Calculations on InTe-I (+0.8% uniaxial strain along [001]) with BEEF-vdW yield a photon energy at which the absorption coefficient reaches 10 μm⁻¹ of 1.601 eV, a reflectance R at λ = 589 nm of 47.72 %, a refractive index n (λ = 589 nm) of 4.768, an absorption index k at 589 nm of 1.793, a refractive index n (λ = 193 nm) of 0.824 and an absorption index k at 193 nm of 1.929.

With rev-vdW-DF2, we obtain for orthorhombic Ga2Se3 in Pnma, #62 (on the lattice of Sb2Se3) a photon energy at which the absorption coefficient reaches 10 μm⁻¹ of 1.751 eV, a reflectance R at λ = 589 nm of 33.60 %, a refractive index n (λ = 589 nm) of 3.568 and an absorption index k at 589 nm of 0.792. As measured, unstrained Ga2Se3 (F-43m) has a refractive index of 2.7 (Wemple-DiDomenico fit to the index from reflectance below the gap).

With DFT-PBEsol, we obtain for OsCuC5N6O in I4mm a photon energy at which the absorption coefficient reaches 10 μm⁻¹ of 2.936 eV, a reflectance R at λ = 589 nm of 11.98 %, a refractive index n (λ = 589 nm) of 2.057, an absorption index k at 589 nm of 0.051, a refractive index n (λ = 193 nm) of 1.310 and an absorption index k at 193 nm of 0.768.

With TASK, we obtain for ZnGa2SnO6 in R3 a photon energy at which the absorption coefficient reaches 10 μm⁻¹ of 5.090 eV, a reflectance R at λ = 589 nm of 9.267 %, a refractive index n (λ = 589 nm) of 1.875, an absorption index k at 589 nm of 0.000, a refractive index n (λ = 193 nm) of 2.112 and an absorption index k at 193 nm of 0.318.

Calculations on rhombohedral Sc6TeO12 in R-3, #148 with TM yield a photon energy at which the absorption coefficient reaches 10 μm⁻¹ of 4.849 eV, a reflectance R at λ = 589 nm of 14.35 %, a refractive index n (λ = 589 nm) of 2.220, an absorption index k at 589 nm of 0.000, a refractive index n (λ = 193 nm) of 2.621 and an absorption index k at 193 nm of 1.324.